Computed values

When MoPd8 in I4/mmm is calculated with DFT (PBEsol), the lowest zone-center optical phonon frequency (negative if imaginary) is 118.9 cm^-1.
When CrB-type VB in Cmcm is calculated with DFT (PBEsol), the mean atomic volume is 8.9 Å3/atom. Measurements on it find a volume of 9.16 Å³/atom (295 K, diffraction).
When ScAuAg in I4mm (+1% [110] uniaxial strain) is calculated with PET-MAD-S 1.6 (machine-learned potential), the lowest zone-center optical phonon frequency (negative if imaginary) is 101.7 cm^-1.
We ran r2SCAN meta-GGA on Ca2BeSi2O7 in P-421m and found that its mn* parallel to the (001) plane is 0.50 m₀ and its electron effective mass along the c axis is 0.58 m₀.
When YBiTe3 in R3m (T/K = 600) is calculated with r2SCAN+rVV10, the median group velocity vg of the heat carriers in the direction of maximum thermal conductivity is 1.1 km s⁻¹ and the median heat-carrier lifetime in the most thermally conductive direction is 10 ps.
We ran Boltzmann equation in the hybrid HSE06 on 1:2 ordered perovskite Ba3ZnTa2O9 (temperature: 300) and found that its direction-averaged lattice thermal conductivity κ_lat at 300 K from the HSE06 phonon BTE is 4.27 W m-1 K-1, its lowest principal lattice thermal conductivity (LTC) at 300 K from an HSE06 phonon BTE calculation is 3.71 W m-1 K-1, its max-to-min anisotropy ratio of the phonon thermal conductivity at 300 K from HSE06 BTE calculations is 1.23, its average fractional linewidth Γ/ω at T = 300 K from the HSE06 phonon BTE is 2.05 % and its HSE06 BTE fraction of phonon thermal conductivity arising from intermode tunneling at 300 K is 11.25 %. Experimentally, it has a thermal conductivity of 3.9 W/(m K) (complex perovskite, ceramic).
When CsSb4O6Cl in P6/mmm is calculated with r2SCAN+rVV10, the ΔEf is -1.52 eV/atom.
When MgGeN2 in I-42d is calculated with r2SCAN meta-GGA, the static dielectric constant κ is 8.7.
We ran OFR2 on Ti2Pt2Ni2InAl in P-4m2 (+1% uniaxial strain along [001]) and found that its mean atomic volume is 14.5 Å3/atom.
When SrAgSbTe3 in P21/m is calculated with r2SCAN+rVV10, the ΔEf is -0.71 eV/atom.
When BaTe2 in I4/mcm is calculated with r2SCAN and r2SCAN+rVV10, the high-frequency dielectric constant is 7.51, the ionic dielectric constant is 3.50, the refr. index is 2.74, the birefringence magnitude is 0.565, the reflectance in the transparent region below the gap is 0.216 and the electronic part of the polarisability (αel) is 18.9 Å³ per formula unit.
We ran r2SCAN+rVV10 on C7H5KOS in C2/c and found that its convex hull distance ΔE_hull is 159 meV per atom, its crystal binding energy relative to isolated atoms is 5.11 eV/atom and its volumetric mass density is 1.64 g cm⁻³.
When Li2AcGaSe3S in Cm is calculated with r2SCAN meta-GGA, the mean atomic volume is 23.3 Å3/atom.
When K4CuV5O15Cl in P4 is calculated with r2SCAN+U, the 3p-projected electron count per K site in the occupied bands is 6.0, the VBM-referenced center of mass of the occupied K 3p partial DOS is -12.11 eV, the 3d-projected electron count per Cu site in the occupied bands is 9.1, the VBM-referenced center of mass of the occupied Cu 3d partial DOS is -3.76 eV, the 3d-projected electron count per V site in the occupied bands is 2.9 and the VBM-referenced center of mass of the occupied V 3d partial DOS is -4.23 eV.
When Hg2GaCl in P21/m is calculated with r2SCAN+rVV10, the 5d-projected electron count per Hg site in the occupied bands is 10, the centroid of the occupied Hg 5d PDOS (EF = 0) is -7.23 eV, the 4s-projected electron count per Ga site in the occupied bands is 1.9, the centroid of the occupied Ga 4s PDOS (EF = 0) is -4.65 eV, the 4p-projected electron count per Ga site in the occupied bands is 1.2 and the 3p-projected electron count per Cl site in the occupied bands is 5.4.
We ran r2SCAN with HSE06 band edges on a Cr dopant on a Cu site in Cu3POSe3 in Cm (4b site (0.17, 0.28, 0.59)) and found that its no-phonon line energy for electron trapping by the defect in charge state +1 is 0.66 eV, its structural relaxation energy after a defect of charge +1 captures an electron is 0.17 eV, its average phonon energy for electron capture in charge state +1 is 43 meV, its classical electron capture barrier ΔEb (initial charge +1) is 0.36 eV, its vertical emission energy for radiative electron capture by the +1 state is 0.49 eV and its spectral width of the emission at T = 300 K (e⁻ capture, initial q = +1) is 0.24 eV.
When Mg2Fe3P in R-3m is calculated with HSE06 hybrid DFT (remark: not the ground state), the D(E) averaged from about 0.4 eV below to about 0.4 eV above EF is 0.429 states/eV per atom, the electron spin polarization in an energy window around EF is -35.19 % and the largest atomic spin magnetic moment is 2.929 Bohr magnetons.
When MgZrAgZn in F-43m is calculated with r2SCAN meta-GGA, the bare conduction-electron plasma energy Ep is 4.87 eV, the lowest volume plasmon energy Ep is 12.98 eV, the localized surface plasmon resonance quality factor −ε1/ε2 at 633 nm is 0.13, the percentage of solar radiation absorbed by an opaque slab is 44 %, the luminous transmittance of a 10 nm thick film is 29 % and the ⟨ε2^inter⟩ (800–2500 nm) is 22.
We ran r2SCAN meta-GGA on MgP2 in Pna21 and found that its calculated energy band gap is 1.55 eV.
When CsAt2F in P4/mmm is calculated with r2SCAN shifted to the HSE06 gap with spin–orbit coupling, the calculated optical absorption onset relative to Eg is 0.51 eV, the direct optical absorption onset E_onset at 10 μm⁻¹ is 2.52 eV and the maximum theoretical PV efficiency for a 0.5-micrometer-thick absorber (direct absorption only) is 22.7 %.
When U2NpO6 in P-3m1 is calculated with r2SCAN+U, the mean atomic volume is 13.6 Å3/atom.
We ran r2SCAN meta-GGA on Rh2Ga3 in P-3m1 and found that its 4d-projected electron count per Rh site in the occupied bands is 8.4, its centroid of the occupied Rh 4d PDOS (EF = 0) is -2.73 eV, its 4s-projected electron count per Ga site in the occupied bands is 1.0, its centroid of the occupied Ga 4s PDOS (EF = 0) is -7.15 eV, its 4p-projected electron count per Ga site in the occupied bands is 2.0 and its centroid of the occupied Ga 4p PDOS (EF = 0) is -3.83 eV.
When BaGdO2F in Imma is calculated with r2SCAN+U ΔSCF, scaled to measurement, the estimated position of the lowest-energy 4f–5d absorption of trivalent cerium is 2.90 eV.
When the Si–N complex (Si_Zr–N_O) in monoclinic ZrO2 in P21/c is calculated with HSE06 hybrid DFT (remark: the host may rearrange around N_O–Si_Zr(+7); N_O–Si_Zr(+7) may not be converged), the complex binding energy (Fermi level at the host's own trapped hole's level, positive = bound) is 2.07 eV.
We ran r2SCAN+rVV10 on La6S5 in C2/m (remark: metallic, and in good metals electrons carry most of the heat) and found that its Pugh's ratio B/G is 1.95, its longitudinal acoustic velocity is 4.73 km s⁻¹, its S-wave velocity VS is 2.61 km s⁻¹, its average elastic wave velocity vm is 2.91 km s⁻¹, its Debye characteristic temperature is 287 K and its κL,min is 0.61 W m-1 K-1.
We ran vdW-DF on Pb2SnMgSe4 in Pm and found that its mean atomic volume is 35.2 Å3/atom.
When NiRhAu2 in P4mm is calculated with r2SCAN meta-GGA, the bare conduction-electron plasma energy Ep is 5.79 eV, the unscreened plasma energy (minimum over polarisation directions) is 5.46 eV, the localized surface plasmon resonance quality factor −ε1/ε2 at 633 nm is 0.63, the percentage of solar radiation absorbed by an opaque slab is 29 %, the luminous transmittance of a 10 nm thick film is 20 % and the width of the hyperbolic frequency range is 0.00 eV.
We ran r2SCAN+U+rVV10 shifted to the HSE06 gap on KMnPuBr6 in P-31c and found that its n∞ is 1.73, its high-frequency dielectric constant is 2.99, its refractive index at 589 nm is 1.76, its optical anisotropy Δn in the long-wavelength limit is 0.036, its Δn(589 nm) is 0.041 and its V-number is 41.
We ran r2SCAN meta-GGA on Zr3Al2O in P4132 and found that its mean atomic volume is 16.7 Å3/atom.
We ran r2SCAN meta-GGA on Sc2PdGa2 in C2/m and found that its bare conduction-electron plasma energy Ep is 3.18 eV, its unscreened plasma energy (minimum over polarisation directions) is 2.18 eV, its lowest volume plasmon energy Ep is 13.87 eV, its localized surface plasmon resonance quality factor −ε1/ε2 at 633 nm is 0.25, its percentage of solar radiation absorbed by an opaque slab is 42 % and its luminous transmittance of a 10 nm thick film is 35 %.
When Ba3SrBi2S in Immm is calculated with r2SCAN+rVV10, the ΔEf is -1.47 eV/atom.
When K2PrZr(PO4)3 in P213 is calculated with r2SCAN meta-GGA, the main component Vzz of the EFG tensor at Zr is -3.98 ×10²¹ V/m², the Zr-site field-gradient asymmetry parameter is 0.00, the magnitude of e²qQ/h at the Zr site is 17.0 MHz, the Zr NQR frequency ν_NQR (highest line) is 5.09 MHz, the main component Vzz of the EFG tensor at P is -2.03 ×10²¹ V/m² and the P-site field-gradient asymmetry parameter is 0.78.